DFT results

Within r2SCAN, NbRu2ScTe2 (space group No. 115) is found to have a density of 8.23 g/cm³ and a cohesive energy of 5.27 eV/atom.
Within r²SCAN+rVV10, CuCs4Cl5 (space group No. 38) is found to have a density of 4.04 g/cm³, an energy above competing phases of 32 meV/atom and a cohesive energy of 3.36 eV/atom.
As4Te5I2 (space group No. 166) was studied in r²SCAN+D4, where its density equals 5.84 g/cm³ and its energy above competing phases equals 15 meV/atom.
Ta5WTe2 (space group P4mm) was studied in r²SCAN+rVV10, where its energy of formation equals -0.18 eV per atom.
FeCsOSe (space group No. 46) was studied in a study of an altermagnet's splitting in HSE06 (with r²SCAN's k-mesh correction), where its mean altermagnetic splitting in HSE06 equals 0.063 eV.
Within r²SCAN+D3(BJ)-ATM, the (100) face of Ga3PAs2 (space group No. 44) (slab thickness = 4.0 Å) is found to have a computed smallest direct gap of 2.130 eV.
The (100) surface of TiSnO4 (space group Cmmm) (10.0 Å film) was studied in MACE-MPA-0+D3(BJ) (machine-learned potential), where its surface energy equals 1.34 J/m².
Within r2SCAN, uranium(VI) oxide (space group No. 20) (spin-restricted) is found to have a volume of 15.1 Å³ per atom. Experiment gives UO3 (Pm-3m) a volume of 17.82 Å³/atom (diffraction).
Within LDA (VWN), WZrC (space group No. 156) is found to have a computed band gap of 0.00 eV.
zinc-blende Sn0.5Ge0.5 (+0.8% (001) biaxial strain) was studied in RPBE, where its density of states within about 0.2 eV of the Fermi level equals 0.028 states/eV per atom.
Within r2SCAN, Zr3Hf2Sb3 (space group No. 193) is found to have a density of 9.30 g/cm³, an energy above competing phases of 4 meV/atom, a cohesive energy of 5.36 eV/atom and a states at Fermi level of 0.69 per eV per atom.
Within r²SCAN+D4, alpha-hafnium nitride bromide is found to have a density of 7.05 g/cm³ and an energy above competing phases of 11 meV/atom.